Computed values

ordered SrBr₀.₅Cl₁.₅ (Pn3̄m) was studied in r²SCAN+rVV10, where its density equals 3.41 g/cm^3, its energy relative to competing phases equals 31 meV atom⁻¹ and its cohesive energy equals 4.33 eV/atom. C (Fd-3m) (at 4 GPa) was studied in DFT (PBEsol), where its atomic volume equals 5.6 Å^3/atom. When C (Fd-3m) at ambient pressure is measured, the volume is 5.67 Å³/atom (313 K, diffraction). Within DFT (r2SCAN), barium iron molybdenum oxide (R3̄m) is found to have an atomic volume of 13.7 Å^3/atom. In experiments on Ba2FeMoO6 (Fm-3m), the volume is 13.13 Å³/atom (diffraction). Within r²SCAN+rVV10, Tl2MoO4 (C2/m) is found to have a density of 7.17 g/cm^3, an energy relative to competing phases of 10 meV atom⁻¹ and a cohesive energy of 4.83 eV/atom. Within r²SCAN+rVV10, 1T-TaTe2 (P-3m1) is found to have a density of 8.83 g/cm^3, an energy relative to competing phases of 39 meV atom⁻¹, a cohesive energy of 4.84 eV/atom and a total density of states (TDOS) at EF of 0.59 per eV per atom. Experimentally, TaTe2 (C2/m) has a density of 9.4 g/cm³. HfCrGe (P4/nmm) (nonmagnetic calculation) was studied in DFT (r2SCAN), where its atomic volume equals 15.8 Å^3/atom. Cu₂ZrCl₆ (P1̄) was studied in the Bethe-Salpeter equation (on r²SCAN's bands), where its Eb^BSE (lowest singlet exciton) equals 0.474 eV and its exciton singlet–triplet splitting equals 37.4 meV. lanthanum cobaltate (Pnma) was studied in r²SCAN+U, where its density equals 6.85 g/cm^3. Experiment gives LaCoO3 (perovskite, R-3c) a density of 7.3 g/cm³ (from unit-cell volume). Within VASP (HSE06 on PBE+U geometries), the strontium–oxygen complex in Al₁₈Ga₁₈N₃₆ is found to have a defect level above the VBM of 0.8900 eV, a log10(h⁺ capture coeff.) of -7.25 cm³/s and a radiative capture coefficient for electrons of 1.61 10⁻¹³ cm³/s. Within hybrid DFT (HSE06), scheelite strontium tungsten oxide (I4₁/a) is found to have a calculated smallest direct band-gap energy Eg,dir of 6.18 eV and a density of 6.26 g/cm^3. In the lab, it shows a density of 6.354 g/cm³ (scheelite). beta-cadmium(II) oxalate was studied in DFT (r2SCAN), where its atomic volume equals 11.8 Å^3/atom. Measurements on it find a volume of 11.66 Å³/atom (293 K, diffraction). K₄Na₄SiGe₃As₈ (C2) (-1.2% biaxial strain parallel to (001)) was studied in PBEsol+D3, where its calculated direct gap Eg,dir equals 0.736 eV.